DFT results

r2SCAN+rVV10 gives Rb2C6H [No. 164] a volume of 15.7 Å³ per atom.
HSE06 predicts that Cs2CrMoS4 [C2] has a computed band gap of 1.12 eV.
r2SCAN+rVV10 gives RaTeI [P4bm] a density of 6.35 g/cm³, an energy above competing phases of -3 meV/atom and a cohesive energy of 3.59 eV/atom.
r²SCAN gives Hf3IrAu2Al3 [P-62m] an energy above competing phases of -58 meV/atom and a states at Fermi level of 0.41 per eV per atom.
r2SCAN+rVV10 predicts that Mn2CoH4Cl [I4mm] has a net magnetic moment of 0.00 μB per atom.
r2SCAN+rVV10 gives Ba2AcCuSe4 [No. 36] a volume of 31.0 Å³ per atom.
LDA predicts that ZnO [F-43m] has a volume of 11.3 Å³ per atom. Measurements on ZnO (P63mc) find a volume of 11.90 Å³/atom (293 K, diffraction).
HSE06 predicts that Ba4Hf3TiO12 [No. 229] has a computed band gap of 4.32 eV.
a learned potential, harmonic, on a structure that the potential relaxed and DFT didn't predicts that Rb2Pt3Se4 [No. 69] (element: Rb) has a lowest optical phonon at Γ (negative if imaginary) by a learned potential of 56 cm⁻¹, a highest phonon at Γ without the LO shift by a learned potential of 243 cm⁻¹, a lowest phonon among the waves that double the cell (negative if imaginary) by a learned potential of 13 cm⁻¹, a most imaginary phonon (negative, or 0 if there is none) by a learned potential of 0 cm⁻¹, a top of the phonon spectrum by a learned potential of 243 cm⁻¹ and a mean phonon frequency by a learned potential of 129 cm⁻¹.
r²SCAN predicts that Y2B3C2 [No. 65] has a net magnetic moment of 0.00 μB per atom.
r2SCAN+U gives LiCr2F6 [No. 102] a lead of parallel spins over the best other order of -1 meV per magnetic atom.
HSE06 predicts that LiSrN [No. 62] has a computed band gap of 1.65 eV.